Calculated properties

Crystal, Space group, System, experiment, Theory, Result
Zr5YO12, P1, -, -, r²SCAN, principal EFG component V_zz at the Y site -8.68 ×10²¹ V/m²; asymmetry parameter of the electric field gradient at Y 0.20
CaBaSb4, Pm, -, -, r2SCAN+rVV10, elastic stiffness C46 0.1 GPa
Cu2CoSc2, I4/mmm, -, -, r²SCAN, per-atom electron population of the occupied Sc(3d) states 2.0; band center ε_3d − E_F of occupied Sc states -1.89 eV; per-atom electron population of the occupied Co(3d) states 7.9; band center ε_3d − E_F of occupied Co states -1.89 eV; per-atom electron population of the occupied Cu(3d) states 9.7; band center ε_3d − E_F of occupied Cu states -3.15 eV
C14H28CoN2O12, P-1, -, -, r2SCAN+U+rVV10, elastic stiffness C24 0.6 GPa; elastic stiffness C25 -5.2 GPa; elastic stiffness C26 4.0 GPa; elastic stiffness C34 -24.2 GPa; elastic stiffness C35 -11.8 GPa; elastic stiffness C36 8.4 GPa
GaZnNi4Hf2, P-3m1, -, -, r²SCAN, elastic stiffness C11 259 GPa; elastic stiffness C12 143 GPa; elastic stiffness C13 116 GPa; elastic stiffness C33 264 GPa; elastic stiffness C44 62.9 GPa; elastic stiffness C14 3.4 GPa
In2O3, Cmc21, -1.5% biaxial strain in the (001) plane, unstrained In2O3 (R-3c): volume 12.61 Å³/atom (diffraction), r²SCAN, average volume per atom 19.0 Å³/atom
Ir2LaO6, P-31m, -, -, r²SCAN, shear elastic modulus 43.2 GPa; Young's modulus 118 GPa; Poisson's ratio 0.37; density 8.38 g/cm3; bulk modulus −V(∂P/∂V) 144 GPa; universal anisotropy index A^U 0.77
TiCr2, Fd-3m, -, -, r²SCAN, L* 85; CIELAB a* 1; CIELAB b* 4; CIELAB chroma 4